## PrLuSe3 (Cmcm, Z = 4, single crystal, 193 K, single-crystal X-ray diffraction)
Experimental results
volume of the conventional unit cell: 513.5 Å³, or 25.67 Å³ per atom